[r2SCAN+rVV10] CsLiPu2Se4 (Cmcm): mean electron mass = 13.00 electron masses
[HSE06] Al2CS (P-4m2), Zn substituting for Al, 1 in 16: calculated gap between filled and empty levels = 0.000 eV
[GLLB-SC] ordered Sn0.25Ge0.75Se0.75Te0.25 (Pm), [010]–[100] shear strain: +2.25%: calculated smallest direct gap = 1.082 eV
[r2SCAN] La3Ag3Ga (C2/m): field gradient Vzz (Ga) = -2.85 ×10²¹ V/m², field gradient's asymmetry (Ga) = 0.99, quadrupole coupling size (Ga) = 11.8 MHz, highest NQR line (Ga) = 6.79 MHz
[r2SCAN] zirconium diarsenide (Pnma): electron phonon coupling lambda = 0.15, three lowest branches share of lambda = 10 %, superconducting temperature = 0.00 K, superconducting temperature anisotropic = 0.00 K, Sommerfeld coefficient with phonon enhancement = 0.94 mJ/(K² mol of formula units), states of both spins at Fermi level = 0.12 per eV per atom
[r2SCAN] HfCu4Al8 (I4/mmm): quadrupole coupling size (Cu) = 10.6 MHz, highest NQR line (Cu) = 5.39 MHz
[r2SCAN+rVV10] C16H20N2 (P2_1/c): mean Bader basin volume (C) = 10.3 Å³, mean Bader basin volume (H) = 6.5 Å³, mean Bader basin volume (N) = 11.1 Å³
[r2SCAN with HSE06 band edges] Ca3HfZr2N6 (C2/m), Pr on Ca's site, site 2a at 0 0 0 (remark: further charges may be stable; 4f levels left out): transition level below conduction band (+1/0) = 0.00 eV
[r2SCAN+D3(BJ)] ZrTi2Pd5 (Imm2): volume = 16 Å³ per atom
[r2SCAN] LiFeN (Pnma): distance to the next valence band of its spin = 0.00 eV
[r2SCAN] Ce2PdGa12 (P4/nbm): energy of formation = -0.5 eV per atom
[r2SCAN+rVV10] C24H22ClNO3 (P1): hole mass (at 6° from b) = 16 m_e
[r2SCAN] CrCoSi2 (P2_1): magnetisation = 0.21 T, spin polarisation at Fermi level = -37 %
[PET-OMat-S (machine-learned potential)] TlSeS (P2_1/c) (remark: without LO-TO splitting): top optical phonon = 292 cm⁻¹
[vdW-DF3-opt2] Na2GeSe3 (P2_1/c): calculated widest gap near the Fermi level = 1.622 eV, calculated gap between filled and empty levels = 1.622 eV [experiment: band gap = 2.6 eV (absorption edge in optical transmission)]
[r2SCAN+rVV10] BaInBi (Pnma) (remark: with spin-orbit coupling): energy above competing phases = 108 meV/atom
[r2SCAN+rVV10] SrLaCuSe3 (Pnma): calculated band gap = 0.6 eV
[r2SCAN] barium thiosilicate (P2_1/m), neutral vacant barium site (8-fold site), 28 atoms/cell: mean outward shift of the defect site's first shell of neighbours = 0.093 Å, largest shift of a host atom = 0.273 Å
[r2SCAN] Zr2Nb, slab model of the (100) surface, ≈8 Å thick, Nb → V substitution at the outermost Nb sites: work function = 3.3 eV
[r2SCAN] Pd13Sn2 (P-1): energy of formation = -0.3 eV per atom
[r2SCAN+rVV10] CsMgSb (P4/nmm): distance to the next valence band = 0.00 eV
[r2SCAN+rVV10 with HSE06 band edges] TiSi2(010) (Cmcm) deposited on rhombohedral InSe(0001) (remark: this method failed a lab check: a barrier's change between two metals on one substrate): electron barrier = 0.00 eV, hole barrier = 1.12 eV
[r2SCAN] MgAlVS4 (Imma): net moment = 0.0 μB per atom
[r2SCAN+U] CsFeF3 (C2/c): density = 5.00 g/cm³, energy above competing phases = -18 meV/atom
[r2SCAN] PrPd2Si (Pnma): colour CIELAB (L*) = 78, colour CIELAB (a*) = -2, colour CIELAB (b*) = 8, colour CIELAB (C*) = 8
[HSEsol] Al2GaBAs4 (Pmm2): hole mass (harmonic mean over directions) = 0.220 m_e
[HSE06] bixbyite indium oxide, defect pair of tungsten at the indium position and a vacant indium site: net spin moment (charge 0) = 0 μB
[r2SCAN+rVV10] La5InSe4 (I4/m): nearest neighbours (La–Se) = 3.05 Å, nearest neighbours (La–In) = 3.09 Å
[MACE-MPA-0 (machine-learned potential)] Ni3CuAl2 (P4/mmm): bulk modulus = 162 GPa
[HSE06] Cr2Ga2S5 (P6_3/mmc): calculated band gap = 0.0 eV
[HSE06] CaCr2(P2O7)2 (P1): sizes of the largest moments within atomic spheres (Cr) = 2.45 μB
[r2SCAN] MnPd9Sb2 (P4/mmm): elastic constant (C11) = 227 GPa, elastic constant (C12) = 129 GPa, elastic constant (C13) = 133 GPa, elastic constant (C33) = 213 GPa, elastic constant (C44) = 70.4 GPa, elastic constant (C66) = 67.5 GPa